DFT results

V4WOs (Cmmm, orthorhombic) by PET-OMat-S (machine-learned potential) → lowest q = 0 optical phonon frequency ν_opt (minus sign if imaginary) 149.8 1/cm
N-terminated diamond(100) with a Hf2Pd overlayer by r²SCAN with HSE06 band edges (remark: this method failed its lab check) → n-type SBH 3.72 eV, p-type SBH 1.57 eV
Sr2Cu4InGe3 (P-4m2, tetragonal) by r²SCAN → hyperbolic bandwidth 0.00 eV, mean imaginary dielectric constant ε₂ due to interband transitions at wavelengths of 800 to 2500 nm 27
BaRhIrGa2 (I-4m2, tetragonal) by r²SCAN → calculated band gap Eg 0.00 eV
Ce2I3Br2 (C2/m, monoclinic) by r²SCAN+U → magnetisation μ0M 0.13 T
PdPt2Cu (R-3m, rhombohedral) by r²SCAN → interband imaginary permittivity ε″ at 3 eV 11, interband imaginary permittivity ε″ at 5 eV 4.8
hcp nickel (P6_3/mmc, hexagonal) by PET-OMat-S (machine-learned potential) → mean atomic volume 10.8 Å³ per atom; vs experiment: Ni (Fm-3m): volume = 10.94 Å³/atom (293 K, diffraction)
SrCaGaGeN (P2_1/m, monoclinic) by r²SCAN+SOC (remark: The undoped crystal's own electrons and holes change the coefficient by 10 μV/K or more up to 10¹⁸ per cm³ at 300 K, up to 10¹⁹ at 600 K and up to 10²⁰ at 900 K, and the second set's often at heavier doping and lower temperature too. Those values hang on the gap, and on giving electrons and holes the same relaxation time. r2SCAN usually makes a gap too narrow. HSE06 gives these bands a gap of 0.49 eV) → Seebeck coefficient α without doping (third most conductive axis, T = 300 K) 45 μV K⁻¹, Seebeck coefficient α without doping (third most conductive axis, T = 600 K) -36 μV K⁻¹, Seebeck coefficient α without doping (third most conductive axis, T = 900 K) -70 μV K⁻¹
CuMo on amorphous Al2O3 by r²SCAN (remark: a learned potential made the glass; this method failed a lab check: effective work function on HfO₂) → WF_eff 3.95 eV
GaV2S4 (Imm2, orthorhombic) by r²SCAN → zz component of the Ga electric-field-gradient tensor in its principal axis system -1.70 ×10²¹ V/m², electric field gradient asymmetry η at the gallium nucleus 0.71, Ga NQCC (absolute value) 7.03 MHz, highest zero-field quadrupole resonance frequency of the Ga nuclei 3.80 MHz, zz component of the V electric-field-gradient tensor in its principal axis system -4.50 ×10²¹ V/m², electric field gradient asymmetry η at the vanadium nucleus 0.86
CuSnBiTe (R3m, rhombohedral) by MS-PBEl → near-Fermi-level density of states (DOS, window half-width ≈ 0.2 eV) 0.142 states/eV per atom
selenium dioxide (P2_12_12_1, orthorhombic) by r²SCAN+rVV10 → convex hull distance ΔE_hull 20 meV per atom, cohesive energy of the solid 3.53 eV atom⁻¹, density ρ 4.29 g/cm³; vs experiment: SeO2 (selenolite, tetragonal, P42/mbc): density = 4.161 g/cm³ (299 K, X-ray diffraction)